Simulation summary

With DFT-r2SCAN, we obtain for monoclinic W2Ru3Ir3 in Pm a closest Ru–Ir contact distance of 2.68 angstrom, a minimum Ru–Ru interatomic distance of 2.68 angstrom and a closest W–Ru contact distance of 2.69 angstrom. Calculations on hexagonal YBiIn2O6 in P-6m2 (2/2 superlattice) with DFT (LDA) (remark: doubtful: it includes the strain energy of another functional's geometry) yield a formation enthalpy of -2.3 eV/atom. Calculations on MnRhIr6 in P4/mmm with DFT-r2SCAN yield an elastic shear modulus of 190 GPa, an elastic modulus (E) of 474 GPa, a Poisson's ratio ν of 0.25, a density of 19.4 g cm⁻³, a K of 313 GPa and a universal elastic anisotropy (A_U) of 0.24. With r2SCAN+rVV10, we obtain for AcSb3S6 in P21/m a ⟨q_Bader⟩(Ac) of 2.05 e, a ⟨q_Bader⟩(Sb) of 1.28 e and a ⟨q_Bader⟩(S) of -0.98 e. With r2SCAN + spin-orbit coupling, we obtain for Zr3TiS8 in R-3m (remark: The undoped crystal's own electrons and holes change the coefficient by 10 μV/K or more up to 10¹⁸ per cm³ at 600 K and up to 10¹⁹ at 900 K, and the second set's often at heavier doping and lower temperature too. Those values hang on the gap, and on giving electrons and holes the same relaxation time. r2SCAN usually makes a gap too narrow. HSE06 gives these bands a gap of 1.28 eV) an intrinsic Seebeck coefficient along the a axis at 600 K of -243 μV K⁻¹, an intrinsic Seebeck coefficient along the a axis at 900 K of -106 μV K⁻¹, an intrinsic Seebeck coefficient along the c axis at 600 K of 477 μV K⁻¹ and an intrinsic Seebeck coefficient along the c axis at 900 K of 339 μV K⁻¹. Calculations on a freestanding sheet of monoclinic HfSeTe in Cm (layer count 2) with HSE06+D3(BJ) yield a calculated E_g^dir of 0.441 eV. Calculations on Si on Al's site next to a vacancy of N in wurtzite AlN in P63mc with DFT-HSE06 (remark: Si_Al–v_N(+4) may not be converged) yield a pair binding energy (p-type limit, E_F = E_v, positive means attraction) of -1.61 eV. With DFT (LDA), we obtain for orthorhombic GaAlTe2Se in Cmc21 an atomic volume of 26 Å^3/atom. With DFT-r2SCAN, we obtain for the (0 1 0) face of orthorhombic Y3Sb2Se in Immm (remark: on (010), next to Y) a NH3 dissociated-state energy with the fragments next to each other (r2SCAN meta-GGA) of 0.23 eV. With r2SCAN with HSE06 band edges, we obtain for a Cr substitutional on Al in cubic Bi3Al5O12 in Ia-3d (defect on 24d at 0.38, 0, 0.25, under the growth conditions where it forms most easily) (remark: further charges may be stable) a formation energy ΔE_f with the Fermi level at the center of the bandgap of 1.19 eV. With DFT-r2SCAN, we obtain for cubic YScRuPd in F-43m a N_4d(E_F) of Y in states/(eV·Y atom) of 0.32, a N_3d(E_F) of Sc in states/(eV·Sc atom) of 0.32, a N_4d(E_F) of Ru in states/(eV·Ru atom) of 0.29 and a N_4d(E_F) of Pd in states/(eV·Pd atom) of 0.22. Calculations on Sr2Pd3ZnAl4 in P-4m2 with DFT-r2SCAN yield a C_abs/V of a small sphere in water (400–700 nm) of 32 μm²/μm³ and a C_abs/V of a small sphere in water (700–1350 nm) of 3.9 μm²/μm³. With DFT-HSE06, we obtain for orthorhombic ZnScInS3 in Cmcm a calculated smallest direct gap of 2.37 eV and a calculated E_g (with SOC) of 2.05 eV. Calculations on MoSeTe on SnS2 with r2SCAN+rVV10 with HSE06 band edges (remark: unreliable, as it has next to no gap; this method failed a lab check: barrier for holes) yield a VBO (SnS2 − MoSeTe) of -2.256 eV. Calculations on tetragonal BeGa2GeN4 in I-4 with DFT-r2SCAN yield an elastic shear modulus of 131 GPa and an elastic modulus (E) of 324 GPa. With DFT-r2SCAN, we obtain for cubic Ce2Ac2O7 in Fd-3m a number of 5d electrons per cerium atom in filled states of 1.4, a normalized first moment of the occupied Ce 5d projected density of states about the VBM of -2.12 eV, a number of 4f electrons per cerium atom in filled states of 0.9, a normalized first moment of the occupied Ce 4f projected density of states about the VBM of -0.74 eV, a number of 6d electrons per actinium atom in filled states of 1.0 and a normalized first moment of the occupied Ac 6d projected density of states about the VBM of -1.75 eV. Calculations on amorphous Sb40Ge8Te52 with r2SCAN+rVV10 (remark: a learned potential made the glass) yield a density of 5.856 g cm⁻³, an elastic modulus (E) of 22.8 GPa, an average coordination number of 2.76, a mean nearest-neighbour bond distance of 2.872 angstrom and a formation energy of 0.0253 eV/atom. With DFT-r2SCAN, we obtain for tetragonal HfPd5Si in P4/mmm a DOS at E_F with SOC of 0.20 per eV per atom. Calculations on tetragonal YbRuIrSi2 in I-4m2 with DFT-r2SCAN yield a DOS at E_F with SOC of 1.41 per eV per atom. With DFT-r2SCAN, we obtain for Ca2PdO4 in Pbam (at 600 K) a wavenumber below which modes carry 50% of the heat in a polycrystal with 100 nm grains of 133 cm^-1 and a wavenumber below which modes carry 90% of the heat in a polycrystal with 100 nm grains of 344 cm^-1. Calculations on MgTiO3 in R32 (R32 order with 75% unlike pairs) with DFT-HSE06 yield a calculated E_gap of 4.5 eV. When MgTiO3 (geikielite, R-3) is measured, the band gap is 3.7 eV. With r2SCAN+rVV10, we obtain for monoclinic HgCd2Se3 in Cc a m_h at 16° to the (001) plane normal of 0.67 m_e, a m_h* (16° from a) of 0.73 m_e and an effective mass of holes in the b direction of 0.78 m_e. Calculations on monoclinic C8H4B2S6 in P21/c with DFT-HSE06 yield a calculated E_gap of 3.0 eV. With DFT-r2SCAN, we obtain for monoclinic La2HfZrO7 in Cm (remark: doubtful) a reciprocal of the direction-averaged inverse hole effective mass of 1.745 m_e. With DFT-r2SCAN, we obtain for calcite CaCO3 in R-3c an atomic volume of 12 Å^3/atom. In the lab, it shows a volume of 12.29 Å³/atom (298 K, diffraction). Calculations on the (110) surface of NbIr5Ga4 in P4/mmm (6.2 Å film) with DFT-PBEsol yield an E_surf of 2.1 J/m². With DFT-r2SCAN, we obtain for orthorhombic LaMgNiZn2 in Imm2 a DOS(E_F) of 0.62 per eV per atom. Calculations on trigonal elemental sulfur in P3221 ((11-20) plane strained biaxially by +1.5%) with r2SCAN+D3(BJ) (remark: doubtful) yield an electron effective mass m* of 0.60 m_e. With r2SCAN+U+rVV10, we obtain for monoclinic V3SBr6Cl in Cm an electron effective mass m* of 16.00 m_e. Calculations on tetragonal La2Sn5Ge in I4mm with DFT-r2SCAN yield a perceptual lightness L* of 85, a CIELAB a* (+ red, − green) of 0.00, a colour coordinate b* of 1 and a CIELAB chroma C* of 1. Calculations on orthorhombic SrLaAgTeS2 in Cmcm with r2SCAN+rVV10 yield an electron density-of-states effective mass of 1.5 m_e, a N_C (300 K) of 4.8e+19 cm^-3, an energy difference between the first and second conduction bands of 0.16 eV, a m_h* of 0.63 m_e, a density-of-states mass m_d* for holes of 1.5 m_e and a N_v at room temperature of 4.5e+19 cm^-3. With DFT-r2SCAN, we obtain for tetragonal BYF in P4/mmm an elastic shear modulus of 36.9 GPa, an elastic modulus (E) of 94.0 GPa, a Poisson's ratio ν of 0.27, a density of 4.23 g cm⁻³, a K of 68.3 GPa and a universal elastic anisotropy (A_U) of 0.38. Measurements on BaY2F8 (C2/m) find a density of 5 g/cm³.